Computed values

Formula; Space group; System; Method; Remark; Result; experimental value
CaEuH2Se; P3m1; -; r²SCAN+rVV10; -; "largest atomic moment 6.59 μB; magnetisation 0.85 T; size of the spin polarisation at Fermi level 99 %; lead of parallel spins over the best other order 7 meV per magnetic atom"; -
ThHg2; P6/mmm; -; r2SCAN meta-GGA; -; volume 25.1 Å³ per atom; ThHg2 (P63/mmc): volume = 24.96 Å³/atom (diffraction)
B2 CoAl; Pm-3m; +2.25% uniaxial strain along [110]; DFT (PBE); -; lowest optical phonon at the zone centre (negative if imaginary) 305.3 cm⁻¹; -
Mo6SiGe; Pm-3; -; r2SCAN meta-GGA; -; energy of formation -0.24 eV per atom; -
MnGeO4; P2_1/c; -; r²SCAN+U; -; energy of formation -1.88 eV per atom; -
Na4Li(SO4)2F; I-4; -; HSE06 hybrid DFT; -; "calculated least direct gap 7.32 eV; density 2.53 g/cm³; energy above competing phases 31 meV/atom"; -
CdZn(OH)4; Pc; -; r²SCAN+D4; -; energy of formation -1.21 eV per atom; -
Ag3Mg8Al3S14; C2/m; -; HSEsol; -; "calculated least direct gap 1.79 eV; density 3.63 g/cm³; energy above competing phases 63 meV/atom"; -
Sc2InAlO6; R3; R3 order with 54% unlike pairs; SevenNet-l3i5 (machine-learned potential); -; energy relative to the R3 order with 46% unlike pairs 1.656 meV/atom; -
TaTiN2; P4/mmm; +1.6% biaxial strain in the (001) plane; revPBE; without LO-TO splitting; top optical phonon 518 cm⁻¹; -
CaGaSiH; P3m1; -; r2SCAN meta-GGA; -; calculated band gap 0.50 eV; -
Cs2Bi2ZrO6; R-3; -; r2SCAN meta-GGA; -; "density 6.31 g/cm³; cohesive energy 4.60 eV/atom"; -
rubidium chloride; R-3m; -; GW (G0W0 from PBE); -; calculated band gap 7.67 eV; RbCl (rocksalt, Fm-3m): band gap = 8.2 eV (80 K, direct, Γ15(3/2)-Γ1 interband threshold, optical absorption)
FePtSb; P-62m; -; DFT (PBEsol); -; calculated band gap 0.00 eV; -
delta-Al3Ni2; -; at 4 GPa; DFT (PBEsol); -; "resistivity from phonons at 300 K (in the basal plane) 4.351 μΩ cm; resistivity from phonons at 300 K (along c) 6.105 μΩ cm; electron-phonon coupling constant λ 0.131; electrons' mean free path at 300 K 30.20 nm"; -
LuCuFeO4; Cm; -; r²SCAN+U; -; energy of formation -2.17 eV per atom; -